Calculated properties

r2SCAN+U predicts that Tl2Mn(H2P2O7)2·2H2O (P-1) has a computed least direct gap of 4.09 eV and a computed band gap with spin-orbit coupling of 3.72 eV.

r2SCAN+U gives CaAgCrF6 (P-31c) a computed least direct gap of 3.38 eV.

DFT (PBEsol) gives Nd2TiO5 (P21/c) (remark: 4f levels left out) a computed least direct gap of 3.83 eV.

r2SCAN+U predicts that CrP2O7 (P2_1) has a computed least direct gap of 0.70 eV.

HSE06 hybrid DFT gives monoclinic HfMo2O8 (C2/c) a computed least direct gap of 4.45 eV and a computed band gap with spin-orbit coupling of 4.38 eV.

r2SCAN+rVV10 gives LaZnAsSe (R-3m) a computed least direct gap of 0.48 eV.

HSE06 hybrid DFT predicts that CrH2P3O10·2H2O (P2/c) has a computed least direct gap of 5.46 eV.

HSE06 hybrid DFT predicts that C15H14N2O3 (C2/c) has a computed least direct gap of 3.75 eV and a computed band gap with spin-orbit coupling of 3.75 eV.

HSE06 hybrid DFT predicts that GaGeNbO6 (P-42_1m) has a computed least direct gap of 3.39 eV, a density of 5.94 g/cm³ and an energy above competing phases of 87 meV/atom.

HSE06 hybrid DFT gives BNH2 (Pmc21) a computed least direct gap of 5.29 eV.

HSE06+D3 predicts that Hg2GeSe4 (I-4) has a computed least direct gap of 1.29 eV, a computed band gap with spin-orbit coupling of 1.15 eV, a density of 7.36 g/cm³ and an energy above competing phases of -31 meV/atom. Experiment gives it a band gap of 1.17 eV (powder, UV-vis diffuse reflectance), a band gap of 1.17 eV (low-temperature tetragonal) and a density of 7.241 g/cm³ (low-temperature tetragonal, 150 K, calculated from lattice parameters, X-ray).

HSE06 hybrid DFT gives HgNp2Cl6 (C2/m) a computed least direct gap of 3.48 eV.

HSE06 hybrid DFT gives Tl5Br2F3 (C2/m) a computed least direct gap of 3.17 eV, a computed band gap with spin-orbit coupling of 2.90 eV and a computed least direct gap with spin-orbit coupling of 2.98 eV.

HSE06 hybrid DFT predicts that Cs3NaHg2H8 (P-3m1) has a computed least direct gap of 4.01 eV, a computed band gap with spin-orbit coupling of 3.93 eV and a computed least direct gap with spin-orbit coupling of 3.98 eV.

HSE06 hybrid DFT gives FeMoO4Cl (P4/nmm) a computed least direct gap of 3.49 eV.

HSE06 hybrid DFT predicts that MgNiFe4O8 (R3m) has a computed least direct gap of 3.42 eV. In the lab, MgNiFe4O8 (alloy, Fd-3m) shows a band gap of 1.92 eV (nanostructure, UV-visible spectroscopy).